Computed values

According to rSCAN, monoclinic Br$_4$CsHfI$_2$Rb [Cm, monoclinic] has a volume per atom of 39.0 Å^3/atom.
At the HSE06 level, triclinic La$_{11}$O$_{36}$V$_{12}$ [P1, triclinic] shows a calculated energy gap of 1.58 eV.
According to r2SCAN+rVV10, monoclinic ordered Y$_3$GeTe$_{0.5}$Se$_{1.5}$ [C2/m, monoclinic] has an Y 4d electron count per atom (filled states) of 2.0, a Ge 4s electron count per atom (filled states) of 1.3, a band center ε_4s − E$_F$ of occupied Ge states of -8.38 eV, a Ge 4p electron count per atom (filled states) of 3.3, a band center ε_4p − E$_F$ of occupied Ge states of -1.93 eV and a Te 5s electron count per atom (filled states) of 1.6.
At the r²SCAN level, tetragonal La$_8$Pd$_5$Pt [I$\bar{4}$, tetragonal] shows an orbital-resolved DOS at E$_F$ for La 5d (eV⁻¹ per La atom) of 1.26, an orbital-resolved DOS at E$_F$ for La 4f (eV⁻¹ per La atom) of 0.16, an orbital-resolved DOS at E$_F$ for Pd 4d (eV⁻¹ per Pd atom) of 0.15 and an orbital-resolved DOS at E$_F$ for Pt 5d (eV⁻¹ per Pt atom) of 0.14.
According to PET-OMat-S (machine-learned potential), tetragonal F$_2$FeO$_2$Sr$_2$ [I4/mmm, tetragonal] (-3.6% [110] uniaxial strain) has a volume per atom of 15.0 Å^3/atom.
At the SCAN level, γ′-tetracobalt nitride (+1% [001] uniaxial strain) shows a density of states within about 0.2 eV of the Fermi energy of 0.960 states/eV per atom, a degree of spin polarisation around E$_F$ of -78.04 % and a highest spin moment of any atom of 2.053 Bohr magnetons. Measurements on Co4N (Pm-3m) find an ordered moment of 1.48 μB (film, for Co, 300 K, XMCD).
At the HISS level, triclinic C$_5$H$_5$NTe$_3$ [P$\bar{1}$, triclinic] shows a calculated min. direct gap of 0.948 eV.
According to HSE06 with spin–orbit coupling, In0.1875Ga0.8125Sb/In0.0625Ga0.9375Sb on GaSb(001) has a band offset CBM(In$_{0.0625}$Ga$_{0.9375}$Sb) − CBM(In$_{0.1875}$Ga$_{0.8125}$Sb) of 0.030 eV, a band offset VBM(In$_{0.1875}$Ga$_{0.8125}$Sb) − VBM(In$_{0.0625}$Ga$_{0.9375}$Sb) of 0.044 eV, a calculated energy gap of In$_{0.1875}$Ga$_{0.8125}$Sb of 0.425 eV and a calculated energy gap of In$_{0.0625}$Ga$_{0.9375}$Sb of 0.499 eV.
At the r²SCAN level, monoclinic Ag$_4$Cl$_7$Li [Cm, monoclinic] shows an EFG V$_{zz}$ (Li) of 0.02 ×10²¹ V/m².
At the r2SCAN+rVV10 shifted to the HSE06 gap level, Tl3P11 [Cm] shows a calculated excess of the optical onset over the energy gap of 0.36 eV, a direct absorption edge (α = 10 μm⁻¹) of 1.46 eV, an α at 589 nm (direct transitions only) of 23 per μm and a photovoltaic efficiency limit of a 0.5 μm film from direct optical transitions of 20.1 %.
According to r2SCAN+rVV10, monoclinic SSc$_6$SnTe$_4$ [C2/m, monoclinic] has a calculated energy gap of 0.00 eV.
According to r2SCAN+U+rVV10, trigonal Ge$_2$I$_6$Mn [P$\bar{3}$1m, trigonal] has an electron effective mass m$_n$* (density of states) of 1.0 mₑ, a N$_c$ at 300 K of 2.5e+19 cm⁻³, a gap to the next-higher conduction band in the same spin channel of 0.06 eV, a hole effective mass of 1.2 mₑ, a valence band DOS mass of 5.7 mₑ and a N$_V$ (300 K) of 3.4e+20 cm⁻³.